Calculated properties

Within GW (G0W0@HSE06), CsCl-type CsBr (space group Pm-3m) is found to have a calculated energy band gap of 7.2 eV. Experiment gives CsBr (Pm-3m) a band gap of 7.3 eV.

Li<sub>2</sub>BiSbSe<sub>4</sub> (space group R-3m, No. 166) was studied in HSE06, where its calculated energy band gap equals 1.2 eV.

Within MS-B86bl, TaMoAsP (space group Imm2, No. 44) (uniaxially strained by -0.75% along [100]) is found to have a calculated energy band gap of 0.0 eV.

FePt4 (space group I4/m) was studied in PBEsol+DMFT, where its calculated energy band gap equals 0.0 eV.

Within HSE06, barium cerium oxide (Ba<sub>3</sub>Ce<sub>2</sub>O<sub>6</sub>) (space group C2/m, No. 12) is found to have a calculated energy band gap of 1.1 eV.

Within PBEsol, LiScPb2O6 (space group R3) (+1.6% uniaxial strain along [11-20]) is found to have a calculated energy band gap of 1.2 eV.

Within HSE06, zinc gallium oxide (ZnGa<sub>2</sub>O<sub>4</sub>) (space group Imma, No. 74) is found to have a calculated energy band gap of 3.4 eV.

the Ti-Rh compound Ti<sub>2</sub>Rh (space group I4/mmm, No. 139) was studied in HISS, where its calculated energy band gap equals 0.0 eV. In experiments on Ti2Rh (phase not stated), the band gap is 0 eV (a metal, no gap).